Simulation summary

According to SG4, VCr4Mo2 (R-3m) has a cell volume per atom of 13 Å³ per atom. At the DFT-LDA level, rock-salt scandium phosphide (Fm$\bar{3}$m) shows a cell volume per atom of 18 Å³ per atom. Experiment gives ScP (Fm-3m) a volume of 18.74 Å³/atom (diffraction). At the r2SCAN+SOC level, BaIrLa$_2$ (R$\bar{3}$m) shows a cell volume per atom of 41 Å³ per atom. According to r2SCAN+SOC, AgBiK$_2$Rb$_3$Sb (R3m) has a cell volume per atom of 40 Å³ per atom.